Mg_Zn (next to 4 Sc, 3 Zn and 4 Zr) in Sc2Zr3Zn2 (space group R3m, no. 160) (sublattice concentration 1/8) was studied in r²SCAN, where its length of lattice vector a equals 4.848 Å, its lattice constant c equals 21.65 Å, its doped-site bond distance d_avg, averaged over the 11 nearest neighbours equals 3.061 Å and its change in average atomic volume equals 1.314 %.

Within r2SCAN+rVV10, RbK3Pd2As2 (space group Pm, no. 6) is found to have a shortest Pd–As distance of 2.43 Å, a shortest K–As distance of 3.33 Å, a distance between nearest potassium atoms of 3.39 Å and a shortest Rb–As distance of 3.40 Å.

Within r²SCAN, Ba2CuAu3Sn4 (space group P-4m2) is found to have a DOS(E_F) (with SOC) of 0.40 per eV per atom.

InOF (space group P41212) was studied in r²SCAN, where its main component V_zz of the EFG tensor at In equals 20.5 ×10²¹ V/m², its quadrupole asymmetry parameter for indium equals 0.89, its In NQCC (absolute value) equals 382 MHz, its highest zero-field quadrupole resonance frequency of the In nuclei equals 59.4 MHz, its main component V_zz of the EFG tensor at O equals -10.0 ×10²¹ V/m² and its quadrupole asymmetry parameter for oxygen equals 0.01.

Li2GdDyF8 (space group I-4, no. 82) was studied in HSE06 (remark: 4f levels left out), where its calculated band gap equals 10.10 eV.

Hf2TaNbSiGe (space group C2/c, no. 15) was studied in WC (remark: doubtful: it includes the strain energy of another functional's geometry), where its Hf2TaNbGe2–Hf2TaNbSi2 mixing energy (Immm endmembers as reference) equals 0.397 meV per atom.

Within r2SCAN with HSE06 band edges, F_Cl in PbFCl-type strontium fluorochloride (at the defect's most favorable μ limit) is found to have an E_f(q = 0, E_F = E_VBM) of 0.67 eV, an E_f(q = -1, E_F = E_VBM) of 7.89 eV and an E_f(q = -2, E_F = E_VBM) of 15.45 eV.

SrPtH4 (space group Immm, no. 71) was studied in SevenNet-0 (machine-learned potential) (remark: without LO-TO splitting), where its highest-frequency Γ mode without LO–TO splitting equals 2137 cm-1.

Within PET-OMAD-S (machine-learned potential), La2AgSi (space group Fm-3m, no. 225) is found to have a bulk modulus B of 63 GPa.

Within r²SCAN, Cu2Mg(PO4)2 (space group P1, no. 1) is found to have a square root of the a-axis mean-square displacement of P at 298 K of 0.066 Å, a square root of the b-axis mean-square displacement of P at 298 K of 0.071 Å, an rms vibrational amplitude of phosphorus in the c direction at 298 K of 0.066 Å, a square root of the a-axis mean-square displacement of O at 298 K of 0.086 Å, a square root of the b-axis mean-square displacement of O at 298 K of 0.089 Å and an rms vibrational amplitude of oxygen in the c direction at 298 K of 0.088 Å.

Ti3Fe6InGa2 (space group Immm, no. 71) was studied in PET-OMat-S (machine-learned potential), where its G_H equals 84.01 GPa, its E_VRH equals 212.3 GPa, its max. Γ phonon freq. (computed cell) equals 276.5 cm-1, its TiFe2In–TiFe2Ga mixing energy (Fm-3m endmembers as reference) equals 11.56 meV per atom, its ν_H equals 0.264 and its longitudinal wave velocity of the polycrystalline aggregate equals 5.780 km s⁻¹.

La3CoTe (space group P63/m, no. 176) was studied in r2SCAN+rVV10, where its magnetic moment per atom equals 0.56 Bohr magnetons per atom.

Within SCAN, YCd4O(BO3)3 (space group Cm, no. 8) is found to have a length of lattice vector a of 7.908 Å, a lattice constant b of 15.698 Å, a lattice constant c of 3.483 Å and a β of 99.95 degrees.

Within r2SCANh, monazite-type strontium chromate is found to have a length of lattice vector a of 6.721 Å, a lattice constant b of 7.376 Å, a lattice constant c of 8.578 Å and a β of 126.56 degrees. Experimentally, it has a = 7.065, b = 7.376, c = 6.741 Å (monazite-type, P21/n setting, powder XRD, on the paper's own axes).

Nb5Si3 (space group I4/mcm) was studied in MS2, where its length of lattice vector a equals 6.565 Å and its lattice constant c equals 11.857 Å. As measured, it has a = 6.57, c = 11.884 Å (diffraction).

Within r²SCAN, Mg6HgPb2 (space group P-62m, no. 189) is found to have a mercury 5d occupation number per atom of 9.9, a centroid of the occupied Hg 5d PDOS (E_F = 0) of -8.20 eV, a lead 6s occupation number per atom of 1.9, a centroid of the occupied Pb 6s PDOS (E_F = 0) of -8.99 eV, a lead 6p occupation number per atom of 4.2 and a centroid of the occupied Pb 6p PDOS (E_F = 0) of -2.54 eV.